Q: What does PBEsol+D3 give for LiCuGa2Se2S2 (C2)?
A: The ΔH_f is -0.83 eV atom⁻¹.

Q: What does r2SCAN meta-GGA give for the (100) surface of Heusler Ni2HfAl (Fm-3m) (ending in half a plane of Ni over HfAl)?
A: The electron work function is 4.37 eV.

Q: What does HSE06 hybrid DFT give for Sr2Nb2O7 (Cmc21)?
A: The calculated band-gap energy is 4.20 eV.
Experiment gives Sr2Nb2O7 (Cmc21) a band gap of 3.9 eV (layered perovskite).

Q: What does r2SCAN+rVV10 give for Ag2MgSbSe4 (I-4)?
A: The calculated SOC-corrected band gap is 0.00 eV.

Task: estimate the HSE06 hybrid DFT result for a substitutional tin dopant adjacent to a substitutional nitrogen dopant in Si.
Answer: E_bind for (N_Si–Sn_Si)⁺ from N_Si⁺ + Sn_Si⁰ (positive = bound) 0.64 eV, E_bind for (N_Si–Sn_Si)⁰ from N_Si⁰ + Sn_Si⁰ (positive = bound) 0.41 eV and E_bind for (N_Si–Sn_Si)⁻ from N_Si⁻ + Sn_Si⁰ (positive = bound) 0.37 eV

Task: estimate the rev-vdW-DF2 result for LiNCO (Pm).
Answer: median energy of optical transitions 6.817 eV

Q: What does DFT (PBEsol) give for Ga4AsPSb2 (I-4) (under uniaxial strain of +1.5% in the [100] direction, other dimensions fixed)?
A: The lowest zone-center optical phonon frequency (negative if imaginary) is 64.24 cm⁻¹.

Task: estimate the r2SCAN meta-GGA result for TiNiIr (P63/mmc).
Answer: SC gap 0.052 meV, superconducting London penetration depth 56 nm, SC coherence length (ξ) 1000 nm, phonon-enhanced Sommerfeld coefficient 6.7 mJ/(K² mol of formula units), N(E_F) for both spins 0.68 per eV per atom and free-carrier plasma frequency 4.2 eV

Q: What does r2SCAN+rVV10 give for K2Au2ThSe4 (C2/m)?
A: The volume is 26.7 Å³/atom.

Task: estimate the r2SCAN meta-GGA result for Cu2O3 (Cmmm).
Answer: ΔH_f -0.55 eV atom⁻¹

Q: What does DFT-LDA give for SnF4 (C2/c)?
A: The volume is 10.8 Å³/atom.
Measurements on SnF4 (I4/mmm) find a volume of 13.01 Å³/atom (diffraction).

Task: estimate the r2SCAN+rVV10 result for Ba3PbUS6 (R-3c).
Answer: ΔH_f -1.99 eV atom⁻¹

Task: estimate the MACE-MPA-0 (machine-learned potential) result for SrTlO6I (P312) (remark: without LO-TO splitting).
Answer: highest-frequency Γ mode without LO–TO splitting 627 cm⁻¹

Task: estimate the r2SCAN meta-GGA result for Y2CS (R-3m).
Answer: phonon free energy F_ph(50 K) 46 meV atom⁻¹, phonon free energy F_ph(100 K) 44 meV atom⁻¹, phonon free energy F_ph(200 K) 31 meV atom⁻¹, phonon free energy F_ph(298 K) 10 meV atom⁻¹, phonon free energy F_ph(600 K) -97 meV atom⁻¹ and phonon free energy F_ph(1000 K) -296 meV atom⁻¹

Task: estimate the r2SCAN meta-GGA result for ZrNb2Mo2 (Cmcm).
Answer: spectral width of the hyperbolic regime 0.00 eV and average interband ε₂ between 800 and 2500 nm 41

Q: What does r2SCAN meta-GGA give for CaPtIn5 (P4/mmm)?
A: The density is 8.08 g cm⁻³, the decomposition energy (negative if stable) is 16 meV atom⁻¹, the E_coh per atom is 3.32 eV atom⁻¹ and the total DOS at the Fermi energy is 0.33 per eV per atom.